Simulation summary

SrPbU<sub>2</sub>O<sub>8</sub> (R-3m) by DFT-HSE06 => calculated bandgap energy 3.13 eV
SnRaF6 (R-3) by HSE06+BSE => electron–hole binding energy of the lowest direct excitonic state 2.325 eV, lowest bright exciton energy 5.815 eV, index of refraction at 589 nm (excitons included) 1.551
Mn<sub>3</sub>Ti(PO<sub>4</sub>)<sub>4</sub> (Pm) by r2SCAN+U => calculated bandgap energy 0.11 eV
GaAl<sub>7</sub>O<sub>12</sub> (R-3) by Boltzmann equation in r2SCAN => κ<sub>L</sub>,max/κ<sub>L</sub>,min at room temperature (r2SCAN, BTE) 1.11, minimum principal component of κ<sub>ph</sub>(300 K) from the BTE at the r²SCAN level 18.51 W m-1 K-1, mean ratio of phonon line width to phonon frequency at room temperature (DFT-BTE, r2SCAN) 0.88 %, orientation-averaged phonon thermal conductivity at room temperature from r²SCAN Boltzmann transport calculations 19.18 W m-1 K-1, r²SCAN κ<sub>l</sub>,avg at room temperature and grain size d = 20 nm 5.89 W m-1 K-1
Cs<sub>4</sub>Au<sub>2</sub>O (C2/m) by DFT-HSE06 => calculated bandgap energy 1.69 eV
Ta3VW2 (P4/mmm) by DFT-r2SCAN => V spin moment magnitude (with SOC) 1.54 μ_B
RbAgMgCl<sub>4</sub> (I4mm) by OFR2 => hole effective mass (harmonic mean over directions) 2.558 m_0
FeSi-type cobalt monosilicide, mobile electrons by HSE06 + SOC => Seebeck coefficient S at room temperature and doping concentration 1e+18 cm⁻³ -2 uV/K, Seebeck coefficient S at room temperature and doping concentration 1e+19 cm⁻³ -5 uV/K, Seebeck coefficient S at room temperature and doping concentration 1e+20 cm⁻³ -35 uV/K, Seebeck coefficient S at room temperature and doping concentration 1e+21 cm⁻³ -34 uV/K
CoSn<sub>2</sub>/AlGaN<sub>2</sub> (10-10) interface by r2SCAN with HSE06 band edges (remark: this method failed its lab check) => E<sub>c</sub> − E<sub>F</sub> at the interface 1.98 eV, E<sub>F</sub> − E<sub>v</sub> at the interface 2.20 eV
tetragonal TiAl3(112)/orthorhombic LaCrO3(001) by r2SCAN+rVV10 => minimum interfacial distance 1.81 angstrom, interface dipole barrier 0.570 eV
Hf<sub>2</sub>PdH<sub>2</sub> (I4/mmm) by DFT-r2SCAN => plasma frequency 5.02 eV, root-mean-square Fermi velocity 4.10 ×10⁵ m/s, ρ<sub>0λ</sub> product 8.79 ×10⁻¹⁶ Ω m², minimum plasma frequency 4.98 eV, largest intraband plasma frequency 5.03 eV, ρλ product along the best axis 8.69 ×10⁻¹⁶ Ω m²
Li2Rh2P (P4/mbm) by DFT-r2SCAN => PDOS(E<sub>F</sub>) of rhodium 4d orbitals per eV per atom of Rh 0.40, PDOS(E<sub>F</sub>) of phosphorus 3p orbitals per eV per atom of P 0.29
HfSnO4 (P-421m) by DFT-r2SCAN => softest optical mode frequency at q = 0 (negative if unstable) 101.6 cm^-1, κ<sub>l</sub>,avg (300 K) 21.25 W m-1 K-1, lattice thermal conductivity parallel to c (300 K) 25.72 W m-1 K-1
LaAuAl<sub>4</sub>Ge<sub>2</sub> (R-3m) by DFT-r2SCAN => elastic tensor component C<sub>11</sub> 167 GPa, elastic tensor component C<sub>12</sub> 54.5 GPa, elastic tensor component C<sub>13</sub> 48.3 GPa, elastic tensor component C<sub>33</sub> 160 GPa, elastic tensor component C<sub>44</sub> 48.7 GPa, elastic tensor component C<sub>14</sub> 13.1 GPa
Ni<sub>3</sub>Sb (Pm-3m) by a learned potential, on a structure that the potential relaxed and DFT didn't => volume after relaxation with a machine-learning interatomic potential instead of DFT 12.57 A^3/atom, E<sub>f</sub> (MLIP energy and geometry, not DFT-relaxed) -0.225 eV/atom, MLIP energy above competing phases (MLIP-relaxed structure, no DFT relaxation) 12 meV atom⁻¹ [experiment: Ni3Sb (Pmmn): volume 13.02 Å³/atom (diffraction); Ni3Sb (δ, Pmmn): formation enthalpy -75.3 kJ/mol]
MgGa<sub>2</sub>SnN<sub>4</sub> (Pmm2) by PBEsol on HSE06 bands + SOC => isotropically averaged electron mobility μ<sub>e</sub> at room temperature 1401 cm²/(V s), Tr(μ<sub>h</sub>)/3 at room temperature 20.42 cm²/(V s)
BaSm<sub>2</sub>PtO<sub>5</sub> (P4/mbm), V<sub>Ba</sub> defect, in the growth that favours it most by r2SCAN with HSE06 band edges (remark: further charges may be stable) => E<sub>form</sub> at the VBM (q = -1) 3.18 eV, E<sub>form</sub> at the VBM (q = -2) 4.02 eV
PdPtAg (P3m1) by DFT-r2SCAN => product of resistivity and electron mean free path along the least favourable axis 11.5 ×10⁻¹⁶ Ω m²
CdHgZnTe3 (P3m1), (11-20) surface, 6.7 Å film by DFT-PBEsol => E<sub>surf</sub> 0.25 J m-2
ScHf<sub>3</sub>Zr<sub>2</sub> (P6mm) by DFT-r2SCAN => calculated bandgap energy 0.00 eV
Gd2Si2O7 (C2/m) by DFT-r2SCAN => net magnetic moment μ 0.00 μB per atom
Cs<sub>2</sub>Sr<sub>2</sub>(CO<sub>3</sub>)<sub>3</sub> (I2<sub>1</sub>3) by DFT-r2SCAN => powder d<sub>eff</sub> 0.02 pm/V, maximum SHG coefficient d for parallel pump and harmonic polarizations 0.03 pm/V, index of refraction 1.624, Miller's ratio 0.005 pm/V
bcc Mo (100) with a HfO<sub>2</sub> (010) [Pbca] overlayer by r2SCAN+rVV10 (remark: an idealized interface; this method failed its lab check) => reciprocal of the frozen-ion interface capacitance per unit area -1.6 m²/F, clamped-ion EOT penalty -0.5 angstrom
Cu<sub>8</sub>In<sub>7</sub>SbSe<sub>8</sub>S<sub>8</sub> (C2) by r2SCANh => V/N 23.1 A^3/atom
Rb<sub>2</sub>NiCl<sub>6</sub> (Fm-3m) by r2SCAN+U+rVV10 => phonon free energy F<sub>ph</sub>(50 K) 30 meV atom⁻¹, phonon free energy F<sub>ph</sub>(100 K) 24 meV atom⁻¹, phonon free energy F<sub>ph</sub>(200 K) 2 meV atom⁻¹, phonon free energy F<sub>ph</sub>(298 K) -30 meV atom⁻¹, phonon free energy F<sub>ph</sub>(600 K) -173 meV atom⁻¹, phonon free energy F<sub>ph</sub>(1000 K) -423 meV atom⁻¹
Ba2ZrS2Te2 (I4/mmm), +1.5% uniaxial strain along [001] by DFT-HSE06 => a 5.018 angstrom, cell length c 17.74 angstrom, ρ<sub>calc</sub> 5.095 g/cm^3, average nearest-neighbor distance ⟨d<sub>NN</sub>⟩ 2.893 angstrom, min. Te–1NN distance 2.944 angstrom, longest Te bond length in the first coordination shell 2.944 angstrom
Bi<sub>2</sub>PdZrO<sub>6</sub> (C2), O<sub>i</sub> defect, in the growth that favours it most by r2SCAN with HSE06 band edges (remark: further charges may be stable) => E<sub>form</sub> at the VBM (q = 0) 2.32 eV, E<sub>form</sub> at the VBM (q = -1) 2.64 eV, E<sub>form</sub> at the VBM (q = -2) 3.31 eV
Ba<sub>2</sub>NiGa<sub>7</sub> (P-4m2) by DFT-r2SCAN => average net Bader charge per Ba atom 1.20 e, average net Bader charge per Ni atom -0.41 e, average net Bader charge per Ga atom -0.28 e
WMo2Te4Se2 (P3m1) by DFT-HSE06 => calculated bandgap energy 0.48 eV
Ni<sub>2</sub>Pt<sub>5</sub>B<sub>4</sub> (C2/m) by DFT-r2SCAN => elastic tensor component C<sub>11</sub> 334 GPa, elastic tensor component C<sub>12</sub> 152 GPa, elastic tensor component C<sub>13</sub> 139 GPa, elastic tensor component C<sub>22</sub> 228 GPa, elastic tensor component C<sub>23</sub> 116 GPa, elastic tensor component C<sub>33</sub> 253 GPa
CrAsSe<sub>4</sub> (C2/m), at 300 K by r2SCAN+rVV10 (remark: metallic, and in good metals electrons carry most of the heat; the lattice part leaves out scattering by electrons, so may be too high) => lattice thermal conductivity along the a axis within a single 100 nm grain 2.0 W m-1 K-1, intragrain lattice thermal conductivity along b for a grain size of 100 nm 5.8 W m-1 K-1, grain-interior phonon thermal conductivity parallel to c at 100 nm grain size 6.7 W m-1 K-1
Sc<sub>3</sub>S<sub>4</sub> (I4/mmm) by DFT-HSE06 => softest optical mode frequency at q = 0 (negative if unstable) 144.6 cm^-1